Calculated properties

1. Ru3SiO8 (Immm, no. 71): DFT (PBEsol) mean interatomic distance between ruthenium and its 6 nearest neighbouring atoms 1.960 Å
2. Be2Pd3K (P6/mmm, no. 191): a learned potential, on a structure that the potential relaxed and DFT didn't V_MLIP (MLIP-relaxed geometry, not DFT-relaxed) 15.18 Å^3/atom, ΔE_f with both energy and relaxation from an ML potential instead of DFT -0.325 eV per atom, MLIP energy above competing phases (MLIP-relaxed structure, no DFT relaxation) 172 meV atom⁻¹
3. Nb2MnS4 (Pc, no. 7): r2SCAN+rVV10 V/N 18 Å^3/atom
4. InCs6As3 (P21/m, no. 11): r2SCAN+rVV10 bulk elastic modulus 18 GPa
5. O3-RhNaO2, (0001) biaxial strain, ε = -1.5%: revPBE computed energy gap 1.2 eV; vs measured: unstrained RhNaO2 (R-3m): band gap = 1.8 eV (298 K, UV-vis diffuse reflectance)
6. H/Ge1Si1Ge3/H under 0.35% tensile strain at an electron density of 1.5×10¹³ cm⁻²: VASP (PBE, rigid bands) Stark-effect gap shift ΔE_g -116 meV
7. Sn3ZnO4 (I4mm, no. 107): GLLB-SC computed energy gap 2.2 eV
8. Ta3CsTe3 (P21/m, no. 11): r2SCAN+rVV10 energy above the convex hull of competing phases 10 meV atom⁻¹, N(E_F) 0.51 per eV per atom
9. AlB3N4 (P-43m): DFT (PBEsol) bulk elastic modulus 314 GPa
10. TiMnNaBr6 (P312, no. 149): r2SCAN+U+rVV10 (remark: the magnetic order is undecided) site magnetic moment (max.) 4.55 μ_B, J_s 0.00 T, E(lowest non-FM order) − E(FM) 0.0 meV per magnetic atom
11. Pd3Li (Pm-3m, no. 221): r2SCAN meta-GGA magnetic moment per atom 0.0 Bohr magnetons per atom
12. InAu6Y (P4/mmm, no. 123): DFT (PBE) bulk elastic modulus 102 GPa
13. FePb2IF6 (P321, no. 150): r2SCAN+U site magnetic moment (max.) 3.75 μ_B, J_s 0.00 T, E(lowest non-FM order) − E(FM) -115 meV per magnetic atom
14. Fe2Ca2NaO5 (C2, no. 5): r2SCAN+U volumetric mass density 4.21 g/cm³
15. Ti3B4 (Immm, no. 71): DFT (PBE) shear modulus 214.9 GPa, E 489 GPa
16. NaCl-type KI, at 2 gigapascals: HSE06@PBE computed minimum vertical band gap 5.240 eV; vs measured: KI (Fm-3m) at ambient pressure: band gap = 6.34 eV